Compound, Space group, Functional, Remark, Result, experiment
InBr (indium(I) bromide), Cmcm, HSE06, -, computed Eg (direct) 1.70 eV, "smallest direct gap 2.33 eV (2 K, polarised reflection)"
RbOH·3H2O, Cm, r2SCAN+rVV10, -, computed Eg (direct) 5.35 eV, -
F5 I1 Nb1 Rb1, P1, r2SCAN, -, computed Eg (direct) 2.74 eV, -
copper tungsten selenide Cu4WSe5, I-4, HSE06, -, computed Eg (direct) 1.89 eV, -
Rb2ZrF6 (rubidium hexafluorozirconate), P-3m1, HSE06, -, computed Eg (direct) 9.14 eV, -
BiBO3, R32, HSE06, -, computed Eg (direct) 4.96 eV, -
TaON (tantalum oxynitride), Pca21, r2SCAN, -, computed Eg (direct) 2.17 eV, "TaON (C2/m): smallest direct gap 2.59 eV (powder, optical)"
Ba2MgMoN4, P21, HSE06, -, computed Eg (direct) 3.68 eV, -
potassium gadolinium fluoride K3GdF6, P21/m, r2SCAN+rVV10, -, computed Eg (direct) 5.82 eV, -
Sb1 Se2 Te1 Tl3, P212121, HSE06, -, computed Eg (direct) 1.50 eV, -
NO2Cl (nitryl chloride), P21, HSE06, -, computed Eg (direct) 4.76 eV, -
Pt1 S1 Si1, Pmn21, HSE06, -, computed Eg (direct) 2.32 eV, -
ordered Cs2Te0.5S2.5, P1, HSE06, -, computed Eg (direct) 2.24 eV; computed electronic band gap Eg with SOC included 2.23 eV, -
B1 Ba1 H5, Pmmn, HSE06, -, computed Eg (direct) 4.45 eV, -
C2N4S2, C2/m, rev-vdW-DF2, -, computed Eg (direct) 2.30 eV, -
lanthanum aluminum bromide La2Al3Br15, R32, HSE06, -, computed Eg (direct) 4.99 eV, -
lithium manganese aluminum hydride Li2MnAlH6, P21/c, r2SCAN, -, computed Eg (direct) 1.06 eV, -
PmSI, Pmmn, HSE06, 4f levels left out, computed Eg (direct) 3.50 eV, -
V2O5 (vanadium pentoxide), I41, r2SCAN+U, -, computed Eg (direct) 3.42 eV, "V2O5 (Pmmn): smallest direct gap 2.3 eV (powder, diffuse reflectance)"
Cs2NaP7, P1, HSEsol, -, computed Eg (direct) 2.94 eV; theoretical density 2.43 g cm⁻³; energy relative to competing phases 43 meV/atom, -
K2S2O7 (potassium pyrosulfate), Imm2, HSE06, -, computed Eg (direct) 7.09 eV, -
cesium zinc antimonide CsZnSb, P63/mmc, r2SCAN+rVV10, -, computed Eg (direct) 0.89 eV, -
K4MgZnSn2, C2/m, HSE06, -, computed Eg (direct) 0.89 eV, -
barium beryllium selenide BaBe2Se3, Cmcm, HSE06, -, computed Eg (direct) 3.32 eV, -